DFT results

With PET-OMat-S (machine-learned potential), we obtain for T2-MgAl2C2 (P-3m1) an E_f of -0.11 eV per atom.
Calculations on tetragonal Na₂PRh (#129) with DFT-r2SCAN yield a mass per unit volume of 3.20 g cm⁻³, an E_hull (compound itself excluded from the hull) of 41 meV/atom, an E_coh per atom of 3.26 eV per atom and a DOS at the Fermi level of 0.37 per eV per atom.
Calculations on orthorhombic CuKSe₄Y₂ (#63) with r2SCAN+rVV10 yield an energy to release solid Se of 0.85 eV per Se atom and a first-stage gravimetric selenium release capacity of 6.6 %.
With PBE+D4, we obtain for a (11-20) film of In2PSb (about 9 Å thick ({110} on the underlying cubic axes)) an EA of 4.00 eV.
With r2SCAN, we obtain for sodium-doped Cu₂O with a dopant concentration of 10^18 cm⁻³, grown at 1100 °C and anion share 1 an acceptor depth of 0.145 eV.
Calculations on GaAlN2 (R-3m) (+1.6% uniaxial strain along [0001]) with PET-MAD-S 1.6 (machine-learned potential) yield an energy relative to the unstrained structure of 4.099 meV/atom and a uniaxial stress (tension positive) of 9.398 GPa.
When B2Zr (P6/mmm) is measured, the resistivity is 9.2 μΩ cm (298 K) and the resistivity is 9.2 μΩ cm (hexagonal). Calculations on AlB2-type B₂Zr with DFT-r2SCAN yield a phonon-induced electrical resistivity parallel to the basal plane at 300 K of 4.867 μΩ·cm, a c-axis resistivity due to electron-phonon scattering at 300 K of 5.939 μΩ·cm, a λ of 0.127 and an electron mean free path (EMFP) at 300 K of 47.20 nm.
Calculations on hexagonal KMn₂O₆Rh (#193) with DFT-r2SCAN yield a mass per unit volume of 4.14 g cm⁻³, an E_hull (compound itself excluded from the hull) of -40 meV/atom and an E_coh per atom of 4.79 eV per atom.
Calculations on the (100) surface of tetragonal In₃P₂Sb (#119) (6.5-Å-thick slab) with DFT-PBE yield a surface EA of 4.45 eV.
With DFT-r2SCAN, we obtain for Y2Ru2O7 (Fd-3m) an atomic volume of 11.9 Å3/atom.
Calculations on a two-dimensional crystal of rhombohedral HfSe₆Zr₂ (#148) (layer number N = 1) with PBE+D3(BJ) yield a cleaving energy of 0.44 J m⁻².
Calculations on hexagonal O₉Sc₂Se₃ (#176) with r2SCAN+rVV10 yield a mass per unit volume of 3.69 g cm⁻³, an E_hull (compound itself excluded from the hull) of -16 meV/atom and an E_coh per atom of 4.99 eV per atom.
Calculations on CuV2S4 (F-43m) with DFT-PBEsol yield an atomic volume of 15.9 Å3/atom.
With DFT-r2SCAN, we obtain for CdUO4 (R-3m) an E_f of -2.64 eV per atom.
With DFT-r2SCAN, we obtain for cubic B₆Co₂₁MnMo (#216) a mass per unit volume of 8.56 g cm⁻³, an E_hull (compound itself excluded from the hull) of 35 meV/atom, an E_coh per atom of 5.13 eV per atom and a DOS at the Fermi level of 0.69 per eV per atom.
Experimentally, TiO2 (P42/mnm) has a volume of 10.39 Å³/atom (300 K, diffraction). With r2SCAN+U, we obtain for hollandite TiO2 (I4/m) an atomic volume of 12.9 Å3/atom.